First-principles data

Formula & Symmetry & experimental value & Theory & Result \\
\hline
SOCl2 & P21/c & - & r²SCAN+rVV10 & theoretical lowest direct bandgap 3.87 eV \\
Ni$_{11}$O$_{18}$ & #12 & - & r²SCAN+U & theoretical lowest direct bandgap 1.22 eV \\
Rb$_6$RhF$_{12}$ & #2 & - & HSE06 hybrid DFT & theoretical lowest direct bandgap 2.33 eV \\
C$_{14}$H$_{13}$N$_3$O$_2$ & #2 & - & HSE06 hybrid DFT & theoretical lowest direct bandgap 4.47 eV; theoretical band gap in the presence of spin-orbit coupling 4.47 eV \\
LuTaO$_4$ (lutetium orthotantalate) & #88 & - & HSE06 hybrid DFT & theoretical lowest direct bandgap 6.16 eV; theoretical band gap in the presence of spin-orbit coupling 6.03 eV; theoretical minimum vertical band gap in the presence of SOC 6.14 eV \\
Bi2MoO6 & Pca21 & density 8.26 g/cm³ (γ, observed density) & r²SCANh & theoretical lowest direct bandgap 3.21 eV; calculated density 8.10 g/cm^3; decomposition energy ΔE$_d$ (compound minus competing phases) -18 meV/atom \\
NaSrIrH6 & F-43m & - & HSE06 hybrid DFT & theoretical lowest direct bandgap 4.75 eV; theoretical band gap in the presence of spin-orbit coupling 4.39 eV; theoretical minimum vertical band gap in the presence of SOC 4.44 eV \\
akermanite dicalcium magnesium disilicate & - & optical gap 7.0 eV (roughly, between 10 K and room temperature, from the excitation spectra of Eu²⁺) & HSE06 hybrid DFT & theoretical lowest direct bandgap 6.77 eV; theoretical band gap in the presence of spin-orbit coupling 6.28 eV \\
C$_{10}$H$_{18}$I$_2$O$_4$Sn & #15 & - & r²SCAN+rVV10 & theoretical lowest direct bandgap 4.04 eV; theoretical band gap in the presence of spin-orbit coupling 3.88 eV \\
Ga$_2$SnI$_8$ & #12 & - & HSE06 hybrid DFT & theoretical lowest direct bandgap 2.81 eV \\
RbYScBr$_6$ & #163 & - & HSE06 hybrid DFT & theoretical lowest direct bandgap 1.54 eV \\
CuMg$_2$GaSe$_4$ & #121 & - & HSEsol & theoretical lowest direct bandgap 2.21 eV; calculated density 4.37 g/cm^3 \\